Simulation summary

When C₂H₃AgClN in P2₁/m, monoclinic (4.5 GPa) is calculated with r²SCAN+D3(BJ), the computed lowest direct band-gap energy E_dir is 3.193 eV. We ran DFT-HSE06 on K2SnSeTe in P21/m (+2.25% uniaxial strain along [010]) and found that its computed lowest direct band-gap energy E_dir is 1.533 eV, its total energy per atom referenced to zero strain is 1.823 meV atom⁻¹ and its uniaxial stress (tension positive) is 0.687 GPa. We ran vdW-DF-cx on Y4HfZr3O14 in R-3m (+3% biaxial strain in the (0001) plane) and found that its computed lowest direct band-gap energy E_dir is 2.967 eV. We ran GW (G₀W₀@HSE06) on S in C2/m, monoclinic (4 GPa) and found that its computed lowest direct band-gap energy E_dir is 1.829 eV. When Cd₃As₂O₈ in P1̄, triclinic (at the lattice parameters of Cu₃As₂O₈) is calculated with DFT (LDA), the computed lowest direct band-gap energy E_dir is 1.701 eV. When CaCl₂ in Pbcn, orthorhombic is calculated with DFT (LDA), the computed lowest direct band-gap energy E_dir is 5.464 eV. When CaCl2 (Pnnm) is measured, the band gap is 10.5 eV (single crystal, XPS and quantum yield). We ran DFT-HSE06 on Pb2SnSSe2 in Imm2 and found that its computed lowest direct band-gap energy E_dir is 0.327 eV. We ran DFT-r2SCAN on RbCsHOI in Cm, monoclinic (remark: doubtful: the cells may differ in a second way, such as a distortion that only some of them made, so their differences needn't come from the stated change) and found that its computed lowest direct band-gap energy E_dir is 3.726 eV. We ran DFT-HSE06 on a (001) thin film of CaO₂ (approximately 14 Å thick, with Mg on the outermost Ca sites) and found that its computed lowest direct band-gap energy E_dir is 4.317 eV. We ran DFT-PBEsol on the (112̄0) CaHSBr surface in P6₃mc, hexagonal (6.5 Å thick film) and found that its computed lowest direct band-gap energy E_dir is 3.882 eV. We ran HSE06@PBE on SiO2 in P6222 (-0.8% uniaxial strain along [0001]) and found that its computed lowest direct band-gap energy E_dir is 7.763 eV. In experiments on unstrained SiO2 (P42/mnm), the optical gap is 8.75 eV (single crystal, 290 K, optical absorption threshold). When Al₂SbBi in P4̄m2, tetragonal is calculated with DFT-r2SCAN, the computed lowest direct band-gap energy E_dir is 0.977 eV. When Bi₂Sr₄O in I4/mmm, tetragonal is calculated with DFT-HSE06, the computed lowest direct band-gap energy E_dir is 1.617 eV. When HI₃ in P2₁/m, monoclinic (3 GPa) is calculated with HSE06+D3, the computed lowest direct band-gap energy E_dir is 1.169 eV. We ran TPSSh on Be₂Sn₂P₃Bi in C2, monoclinic and found that its computed lowest direct band-gap energy E_dir is 0.853 eV. When Sr₃Ba₃P₃ICl₂ in Cm, monoclinic (-2.4% isotropic strain within the (001) plane) is calculated with vdW-DF-cx, the computed lowest direct band-gap energy E_dir is 1.575 eV. We ran DFT (LDA) on SnRhTiLi in F4̄3m, cubic and found that its computed lowest direct band-gap energy E_dir is 1.501 eV. We ran DD-RSH-CAM+SOC on SrZnO2 in R-3m (-2% biaxial strain in the (10-10) plane) and found that its computed lowest direct band-gap energy E_dir is 6.205 eV. When SrZnO2 (Pnma) is measured, the band gap is 3.95 eV (nanostructure, optical absorption edge). We ran DFT-PBEsol on half-Heusler SnRhNb and found that its computed lowest direct band-gap energy E_dir is 0.906 eV. We ran DFT (LDA) on GaIn₂ScN₄ in C2/m, monoclinic (-1.5% isotropic strain within the (010) plane) and found that its computed lowest direct band-gap energy E_dir is 1.304 eV. When Zn₃HgSe₂Te₂ in P3m1, trigonal (uniaxial strain ∥ [112̄0]: +1.5%) is calculated with DFT-HSE06, the computed lowest direct band-gap energy E_dir is 0.514 eV. We ran DFT-HSE06 on Nowotny–Juza ZnLiAs (uniaxial strain ∥ [110]: -2%) and found that its computed lowest direct band-gap energy E_dir is 1.582 eV. Experimentally, unstrained ZnLiAs (F-43m) has a band gap of 1.5 eV (direct). We ran revM11 on ZrGeO₄ in Cmmm, orthorhombic (-2.25% isotropic strain within the (010) plane) and found that its computed lowest direct band-gap energy E_dir is 9.203 eV. We ran WC on SrLi₂O₂ in P3̄m1, trigonal and found that its computed lowest direct band-gap energy E_dir is 4.329 eV. We ran evGW0@PBEsol on beta-InSe in P63/mmc (at 0.5 GPa) and found that its computed lowest direct band-gap energy E_dir is 1.220 eV. In the lab, InSe (P63/mmc) at ambient pressure shows a band gap of 1.28 eV. When HfO2 in P42/nmc (at 7.5 GPa) is calculated with DFT-HSE06, the computed lowest direct band-gap energy E_dir is 6.488 eV. As measured, HfO2 (phase not stated) at ambient pressure has a smallest direct gap of 5.9 eV. When MgCaAsCl in R3̄m, rhombohedral (6 GPa) is calculated with mBJ, the computed lowest direct band-gap energy E_dir is 3.255 eV. When Zr₃Si₅C₈ in P3m1, trigonal is calculated with MGGAC, the computed lowest direct band-gap energy E_dir is 1.199 eV. When AgPbTeF in P4/nmm is calculated with DFT-r2SCAN, the computed lowest direct band-gap energy E_dir is 1.657 eV. We ran evGW@r²SCAN on Ga2AlBP4 in P-42m (on the lattice of Ga2AlBAs4) and found that its computed lowest direct band-gap energy E_dir is 2.203 eV. We ran DFT (LDA) on YOI in R3̄m, rhombohedral (-1.2% isotropic strain within the (0001) plane) and found that its computed lowest direct band-gap energy E_dir is 2.171 eV. When AlAsSiSe in P3m1, trigonal (uniaxial strain ∥ [112̄0]: -1%) is calculated with rSCAN, the computed lowest direct band-gap energy E_dir is 2.189 eV.